Simulation summary

Calculations on C8H12FeK2N12 in R-3 with r²SCAN+rVV10 yield a volume of 11.8 Å³ per atom.
With r²SCAN, we obtain for HgPuO4 in P2_1/c a volume of 16.5 Å³ per atom.
Calculations on W3Se3S2Te in Cm with r²SCAN+D3(BJ) yield a volume of 20.5 Å³ per atom.
Calculations on Mo2B3 in Cmcm with r²SCAN yield a volume of 9.3 Å³ per atom.
With r²SCAN, we obtain for YRh3In2 in P-3m1 a volume of 17.5 Å³ per atom.
With LDA, we obtain for SbAsN2O2 in P1 a volume of 16.5 Å³ per atom.
Calculations on ordered Mg0.6Zn0.4Se in R-3m with r²SCAN yield a volume of 19.8 Å³ per atom.
With rev-vdW-DF2, we obtain for La4SnSe3 in I4/mmm a volume of 30.3 Å³ per atom.
As measured, Rb3Ta(O2)4 (I-42m) has a volume of 16.76 Å³/atom (diffraction). Calculations on rubidium tetraperoxotantalate (Rb3Ta(O2)4) in I-42m with r²SCAN yield a volume of 16.7 Å³ per atom.
With HSE06, we obtain for FeGaTeO6 in P-31c a volume of 10.5 Å³ per atom.
With PBEsol, we obtain for TiZr2 in P6/mmm a volume of 20.0 Å³ per atom.
With MACE-MPA-0 (machine-learned potential), we obtain for MgZn4S3Te2 in R3m a volume of 24.6 Å³ per atom.
With PBEsol, we obtain for FeCoSi in Pnma a volume of 10.3 Å³ per atom.
With r²SCAN, we obtain for NiCo4Pd in P2/m a volume of 11.5 Å³ per atom.
Calculations on Y3NbO7 in Pnma with MACE-MPA-0 (machine-learned potential) yield a volume of 13.7 Å³ per atom.
Experiment gives NdC6N9 (Cmcm) a volume of 14.31 Å³/atom (diffraction). Calculations on NdC6N9 in Cmcm with r²SCAN yield a volume of 14.6 Å³ per atom.
Calculations on TmRu2 in P63/mmc with r²SCAN yield a volume of 17.1 Å³ per atom.
With r²SCAN, we obtain for SmPt2Si2 in P4/nmm a volume of 17.5 Å³ per atom.
With r²SCAN, we obtain for In3BN2P2 in P-4m2 (-1.5% biaxial strain in the (001) plane) a volume of 16.5 Å³ per atom.
Calculations on ReSnTeS2Se in Cm (+3% biaxial strain in the (010) plane) with PBEsol yield a volume of 24.3 Å³ per atom.
Calculations on Sr3Au6Sn5 in Pmmn with r²SCAN yield a volume of 24.3 Å³ per atom.
Calculations on ordered Sn0.5Ge0.5Se2 in C2 with r²SCAN yield a volume of 30.4 Å³ per atom.
Calculations on MnTi2F9 in P-3m1 with r²SCAN+U yield a volume of 15.5 Å³ per atom.
Calculations on Sc6Ru5Rh in Immm with r²SCAN yield a volume of 16.3 Å³ per atom.
Calculations on Cu2InAlTe4 in I-42m with r²SCAN yield a volume of 28.8 Å³ per atom.
With PET-MAD-S 1.6 (machine-learned potential), we obtain for stannite-type silver zinc tin sulfide a volume of 22.9 Å³ per atom.
With r²SCAN+U, we obtain for La2MnTiO6 in P2_1/c a volume of 12.8 Å³ per atom.
Calculations on PbBi2HfO6 in R3 with r²SCAN yield a volume of 15.7 Å³ per atom.
Calculations on CeNp2Zr3N6 in C2/m with r²SCAN yield a volume of 13.6 Å³ per atom.
Calculations on ordered ZrSiTe0.5Se0.5 in P4mm (-1% biaxial strain in the (110) plane) with HSE06 yield a volume of 20.0 Å³ per atom.
With OFR2, we obtain for SrAuAl6 in P4/mmm a volume of 20.2 Å³ per atom.
With AM05, we obtain for InB3N4 in Cm a volume of 10.4 Å³ per atom.